crystal & symmetry & system & experiment & functional & calculated band gap [eV] \\
\hline
Fe3O4 & Cm & - & - & r2SCAN+U & 0.43 \\
MoGeSi & Cmcm, orthorhombic & - & - & PBEsol & 0.00 \\
NaSc(CO3)2 & R-3 & without spin polarization & - & r²SCAN & 4.53 \\
magnesium zinc oxide (MgZn$_2$O$_3$) & P3m1, trigonal & +1% [0001] uniaxial strain & MgZn2O3 (alloy, P63mc): band gap 3.99 eV (film, optical transmission) & r²SCAN & 1.75 \\
nickel copper zinc antimonide (NiCu$_2$ZnSb$_2$) & R3m, rhombohedral & - & - & r²SCAN & 0.00 \\
Pb6CdZnSe8 & P2/m & +3% biaxial strain in the (001) plane & - & optB86b-vdW & 0.67 \\
Sr$_2$Bi$_2$O$_2$Se$_3$ & C2/m, monoclinic & - & - & HSE06 & 1.69 \\
ZrSiC2 & P63mc & -2% biaxial strain in the (0001) plane & - & GLLB-SC & 1.65 \\